Calculated properties

| Crystal | Symmetry | Case | Theory | Remark | Result | lab value |
|---|---|---|---|---|---|---|
| monoclinic KCeBr3 | C2/m | - | r²SCAN+U | - | ΔEf -2.00 eV per atom | - |
| orthorhombic AgNb3O8 | Ibam | Nb(i) defect | DFT-HSE06 | further charges may be stable | (2+/1+) level relative to the valence band maximum 2.52 eV; (2+/1+) level's depth below the conduction band minimum 0.51 eV | - |
| tetragonal Ta3W5 | P4/mmm | - | r²SCAN+SOC | - | electronic density of states near the Fermi level (within about 0.2 eV) 0.437 states/eV per atom | - |
| NbVC2 | P4/mmm | 1 + 1 superlattice | DFT-PBEsol | - | ΔEf -0.50 eV per atom | - |
| C10H9BrN2O3 | P-1 | - | r²SCAN+rVV10 | - | ΔEf -0.23 eV per atom | - |
| Fr2PSe5 | P-1 | - | r²SCAN+rVV10 | - | distance between the nearest phosphorus and selenium atoms 2.16 Å; closest Se–Se contact distance 2.31 Å; distance between the nearest francium and selenium atoms 3.68 Å | - |
| Fm-3m CaO(100) on F-43m YPtSb(110), fit 2 | - | - | r²SCAN+rVV10 | - | ideal work of separation 0.958 J/m2; minimum atom–atom distance between film and substrate 2.27 Å; dipole potential step across the interface -2.12 eV | - |
| C12H16Br2N2Na2O7S2 | C2 | holes | r²SCAN+SOC | The holes are so heavy that they may hop rather than move in bands, which the calculation assumes | maximum PF/τ at 300 K 1.8 ×10¹⁰ W/(m K² s); maximum PF/τ at 600 K 1.0 ×10¹⁰ W/(m K² s); maximum PF/τ at 900 K 0.71 ×10¹⁰ W/(m K² s) | - |
| hexagonal YPt2Sn | P6_3/mmc | - | LAK | - | electronic density of states near the Fermi level (within about 0.2 eV) 0.402 states/eV per atom | - |
| CaSn2F6 | P-1 | - | r²SCAN+rVV10 and r²SCAN | - | strongest IR peak position 440 cm⁻¹; band strength A of the most intense IR absorption 373 km/mol; sum of IR intensities 3300 km/mol; max. polar LO freq. 523 cm⁻¹ | - |
| tetragonal TlInCuCl2Br2 | I4mm | - | SG4 | - | electronic density of states near the Fermi level (within about 0.4 eV) 0.425 states/eV per atom | - |
| triclinic CuSbS2 | P-1 | V(S)[0] defect (4-fold site), 32-atom supercell, referenced to the pure elements | DFT-r2SCAN | - | E_f 1.32 eV | - |
| hexagonal GaN(11-20)/chalcopyrite AgGaTe2(101) junction | - | - | r²SCAN+rVV10 | - | ideal work of separation 0.672 J/m2; minimum atom–atom distance between film and substrate 2.20 Å; dipole potential step across the interface 0.232 eV | - |
| CoSi2(001)/Si(001) interface, sevenfold-coordinated structure, with La substituted for Co | - | 0.84×10¹⁴ atoms/cm² | DFT-r2SCAN | another sort of site lies lower; the contact is strongly strained; an idealized interface; this method failed its lab check | interfacial segregation energy relative to bulk CoSi2 -5.19 eV | - |
| monoclinic MnHC2O3 | P2_1/c | - | DFT-r2SCAN | - | VB1–VB2 splitting in the spin channel of the VBM 0.02 eV | - |
| YAG (Y3Al5O12) | Ia-3d | - | DFT-r2SCAN | - | incompressibility 187 GPa | bulk modulus = 186 GPa (garnet) |
| rhombohedral InIrSe3 | R-3 | - | r²SCAN+rVV10 | - | E above hull 63 meV/atom; atomisation energy per atom 4.13 eV per atom; crystal density 7.40 g/cc; ΔEf with SOC -0.459 eV per atom | - |
| LiMn2GaO4 | I-42m | - | PBEsol+DMFT | not the ground state | largest long-lived d-shell local moment in the paramagnetic state 4.815 Bohr magnetons; maximum instantaneous local moment of a d shell 4.833 Bohr magnetons | - |
| amorphous Al0.8Nd0.2O1.5 on GaN | - | - | r²SCAN with hybrid band edges | a learned potential made the glass; this method failed a lab check: barrier for electrons; 4f levels left out | conduction band discontinuity (barrier for electrons) 2.127 eV | - |
| rhombohedral Pb2Sn2SeTe3 | R3m | biaxially strained by +1% in the (0001) plane | DFT-HSE06 | - | E_strain 1.323 meV/atom; average in-plane stress (tensile positive) 0.600 GPa | - |
| triclinic RbNpH2Cl8 | P-1 | - | r²SCAN+rVV10 | - | largest spin magnetic moment in an atom-centered sphere 2.14 Bohr magnetons | - |
| monoclinic Ca2Li3Ga | Cm | - | DFT-PBEsol | - | lowest zone-centre optic mode frequency (negative when imaginary) 79.58 cm⁻¹; EPC constant λ 0.386; mean free path of electrons at 300 K 4.847 nm | - |
| monoclinic ZrTiSe4 | P2/m | - | r²SCAN+rVV10 | - | Re εr at 633 nm wavelength 0.92; ε″(633 nm) 17 | - |
| orthorhombic BaRu2Ge2 | Fddd | - | MACE-MPA-0 (machine-learned potential) | - | volume per atom 22.2 Å3/atom | - |
| double perovskite Ca2CoTeO6 | - | - | DFT-HSE06 | - | calculated largest energy gap near the Fermi level 3.303 eV; calculated energy gap between occupied and unoccupied states 3.303 eV; largest local magnetic moment (spin contribution) 2.698 Bohr magnetons | ordered moment = 2.37 μB (for Co, at 2.2 K, by neutron diffraction, on a powder) |
| 3C-Ag(110)/tetragonal AlInP2(100) [zincblende (110)] junction | - | - | r²SCAN+rVV10 | - | minimum atom–atom distance between film and substrate 2.49 Å; dipole potential step across the interface -0.611 eV | - |
| orthorhombic LaCo5Ge3 | Cmcm | - | DFT-r2SCAN | - | distance between the nearest cobalt and germanium atoms 2.29 Å; closest Co–Co contact distance 2.33 Å; distance between the nearest lanthanum and germanium atoms 3.13 Å | - |
| Sr(001) on CaF2(111) | - | - | r²SCAN+rVV10 | this method failed a lab check: a work of adhesion's change between two substrates | ideal work of separation 0.38 J/m2; Wad (capped at 2γ_metal) 0.38 J/m2; contact angle θ 95 ° | - |
| monoclinic CaCuZn | C2/m | - | DFT-r2SCAN | - | Vzz at the Ca nucleus 0.66 ×10²¹ V/m²; EFG asymmetry (Ca) 0.21; Ca quadrupolar coupling constant CQ (absolute value) 0.650 MHz; highest NQR transition frequency for Ca 0.139 MHz; Vzz at the Cu nucleus 1.98 ×10²¹ V/m²; EFG asymmetry (Cu) 0.54 | - |
| CsTlVF2Br4 | I-4m2 | - | DFT-HSE06 | - | net magnetic moment μ 0.11 μ_B/atom | - |
| rhombohedral LiGe3SbTe5 | R3m | (0001) surface | DFT-r2SCAN | - | E_surf 0.28 J/m2 | - |
| triclinic C11H18N4O2S2 | P-1 | - | r²SCAN+rVV10 | - | calculated Eg^dir 2.70 eV | - |